Formula & Symmetry & Functional & Calculated bandgap energy [eV] & observed \\
\hline
ordered Cd₀.₅Zn₀.₅Se & P4̄m2 & GLLB-SC & 1.72 & Cd0.5Zn0.5Se (alloy, F-43m): band gap 2.1 eV (experimental value quoted from Adachi's 2009 compilation) \\